{"compound": "B1 cadmium oxide", "system": "-4.5% uniaxial strain along [001]", "method": "DFT (LDA)", "theoretical band gap [eV]": 0.00, "experiment": "unstrained CdO (Fm-3m): optical gap 2.5 eV"}
{"compound": "WVC2", "space_group": "#157", "system": "on the lattice of WTiC2", "method": "r2SCAN+SOC", "theoretical band gap [eV]": 0.00}
{"compound": "Sr4YSc7O16", "space_group": "#6", "method": "DFT-HSE06", "remark": "doubtful: the cell isn't fully relaxed", "theoretical band gap [eV]": 5.19}
{"compound": "CaIrO3 (calcium iridate)", "space_group": "#182", "system": "+1.5% biaxial strain in the (0001) plane, other dimensions held", "method": "HISS", "theoretical band gap [eV]": 0.00, "experiment": "unstrained CaIrO3 (post-perovskite, Cmcm): band gap 0.34 eV (resistivity)"}
{"compound": "Cs2W3Mo3Se6", "space_group": "P-6", "method": "r2SCAN+rVV10", "theoretical band gap [eV]": 0.35}
{"compound": "Sc2Zr3Co2", "space_group": "#12", "system": "at 1.5 GPa", "method": "DFT-HSE06", "theoretical band gap [eV]": 0.00}
{"compound": "InAl4N5", "space_group": "I-4", "system": "(100) surface, 7.1 Å film", "method": "DFT-HSE06", "theoretical band gap [eV]": 1.61, "experiment": "Al0.8In0.2N (alloy, P63mc): band gap 4.24 eV (film, along c, 300 K, spectroscopic ellipsometry)"}
{"compound": "C18H16N2PtS2", "space_group": "#9", "method": "DFT-HSE06", "theoretical band gap [eV]": 2.89}